First-principles data

L12 ScPd$_{3}$ (space group Pm-3m); rev-vdW-DF2; average volume per atom 16 Å³/atom; vs measured: volume = 15.79 Å³/atom (diffraction)
Bi$_{2}$Ni$_{3}$Mn$_{2}$O$_{12}$ (space group R-3); DFT (r2SCAN); average volume per atom 10 Å³/atom
GdIrIn (space group P-62m); DFT (r2SCAN); average volume per atom 22 Å³/atom
B2 Mo$_{0.5}$W$_{0.5}$ (space group Pm-3m); rev-vdW-DF2; average volume per atom 16 Å³/atom